{"formula": "beta-Cu₂V₂O₇", "lab value": "density = 3.86 g/cm³ (β (ziesite), measured specific gravity, synthetic), bulk modulus = 53.9 GPa (single crystal, single-crystal X-ray diffraction in helium)", "xc": "r²SCAN", "shear modulus G [GPa]": 30.3, "elastic modulus (E) [GPa]": 80.7, "Poisson's ratio (μ)": 0.33, "calculated density [g/cm3]": 3.87, "bulk modulus (K) [GPa]": 70.0, "universal elastic anisotropy index": 2.5}
{"formula": "Ba2Sr4PbFe4O10Br6", "sg": "P-4m2", "case": "carriers: holes", "xc": "HSE06 with spin-orbit coupling where it matters, at 300 K", "remark": "without spin-orbit coupling", "density of states effective mass of holes calculated with the HSE06 hybrid functional [m_0]": 0.74}